DFT results

r2SCAN gives ordered In2.5Al0.5N2P [P3m1, no. 156] (under uniaxial strain of -1% in the [11-20] direction) a unit-cell edge length a of 3.663 Å, a cell length c of 18.32 Å, a theoretical density of 5.650 g/cc, an average distance from each atom to its closest neighbor of 2.165 Å, a shortest N nearest-neighbour distance of 1.854 Å and a longest N–X distance (X = first-shell neighbor) of 2.216 Å.
r2SCAN+D3(BJ) gives CB4Cl6O [R3m, no. 160] (1 GPa) a unit-cell edge length a of 10.61 Å, a cell length c of 7.273 Å, a theoretical density of 1.995 g/cc and an average distance from each atom to its closest neighbor of 1.612 Å. In experiments on CB4Cl6O (R3m) at ambient pressure, a = 11.15, c = 7.586 Å (292 K, diffraction).
PBEsol gives calcium peroxide [Cmcm, no. 63] a unit-cell edge length a of 4.498 Å, a unit-cell parameter b of 8.153 Å, a cell length c of 4.547 Å, a theoretical density of 2.871 g/cc and an average distance from each atom to its closest neighbor of 1.784 Å. Experiment gives CaO2 (I4/mmm) a density of 3.23 g/cm³.
r2SCANh predicts that chalcopyrite cadmium germanium phosphide has a unit-cell edge length a of 5.750 Å and a cell length c of 10.799 Å. As measured, CdGeP2 (I-42d) has a = 5.741, c = 10.775 Å (chalcopyrite, 298 K).
r2SCAN gives LaNi3Cu2 [P6/mmm, no. 191] a unit-cell edge length a of 5.047 Å and a cell length c of 3.931 Å.
r2SCAN gives Ba3CaSn2O9 [P-3m1, no. 164] a unit-cell edge length a of 5.970 Å, a cell length c of 7.421 Å, a theoretical density of 6.042 g/cc and an average distance from each atom to its closest neighbor of 2.247 Å.
r2SCAN predicts that ScCoC2 [P4/nmm, no. 129] has a unit-cell edge length a of 3.344 Å, a cell length c of 7.182 Å, a theoretical density of 5.289 g/cc and an average distance from each atom to its closest neighbor of 1.757 Å. As measured, it has a = 3.334, c = 7.292 Å (PbFCl-type or UCoC2-type structure).
r2SCAN predicts that AgIn2Sn [P4mm, no. 99] has a unit-cell edge length a of 3.258 Å, a cell length c of 8.976 Å, a theoretical density of 7.952 g/cc and an average distance from each atom to its closest neighbor of 3.079 Å.
rev-vdW-DF2 gives Fe2CoGa [F-43m] a unit-cell edge length a of 5.684 Å.
HSE06 predicts that huntite-type YAl3B4O12 (16 GPa) has a unit-cell edge length a of 9.132 Å, a cell length c of 6.945 Å, a theoretical density of 4.023 g/cc, an average distance from each atom to its closest neighbor of 1.469 Å, a shortest B nearest-neighbour distance of 1.351 Å and a longest B–X distance (X = first-shell neighbor) of 1.362 Å. As measured, YAl3B4O12 (R32) at ambient pressure has a = 9.287 Å and a density of 3.7 g/cm³.
r2SCAN gives stannite-type CZGSe a unit-cell edge length a of 5.579 Å, a cell length c of 11.19 Å, a theoretical density of 5.541 g/cc, an average distance from each atom to its closest neighbor of 2.405 Å, a shortest Ge nearest-neighbour distance of 2.413 Å and a longest Ge–X distance (X = first-shell neighbor) of 2.413 Å. When it is measured, a = 5.606 Å (reported as stannite, Cu/Zn disorder likely, X-ray diffraction) and the density is 5.52 g/cm³ (stannite, X-ray).
r2SCAN gives ordered Sc0.5In0.5N [P3m1, no. 156] (under uniaxial strain of -2.4% in the [0001] direction) a unit-cell edge length a of 3.622 Å, a cell length c of 15.56 Å, a theoretical density of 5.292 g/cc, an average distance from each atom to its closest neighbor of 2.123 Å, a shortest N nearest-neighbour distance of 2.077 Å and a longest N–X distance (X = first-shell neighbor) of 2.237 Å.
HSE06+D3 predicts that C8H12S4 [P-1] (at 0.5 GPa) has a unit-cell edge length a of 6.482 Å, a unit-cell parameter b of 6.631 Å, a cell length c of 6.899 Å, a theoretical density of 1.508 g/cc, an average distance from each atom to its closest neighbor of 1.247 Å and a shortest S nearest-neighbour distance of 1.354 Å.
r2SCAN gives V3W5 [Im-3m, no. 229] a unit-cell edge length a of 6.191 Å, a theoretical density of 15.01 g/cc, an average distance from each atom to its closest neighbor of 2.681 Å, a shortest W nearest-neighbour distance of 2.681 Å and a longest W–X distance (X = first-shell neighbor) of 2.681 Å.
r2SCAN predicts that Al substituting for B (site 2 of 2) in InGa2B2As5 [R3m] (1 in 8) has a unit-cell edge length a of 3.860 Å, a cell length c of 47.91 Å, an average bond length at the dopant site (4 nearest neighbors) of 2.471 Å and a lattice volume change on a per-atom basis of 2.275 %.
r2SCAN+D3(BJ) gives hafnium(IV) iodide [P-1, no. 2] a unit-cell edge length a of 7.071 Å, a unit-cell parameter b of 7.256 Å and a cell length c of 8.448 Å.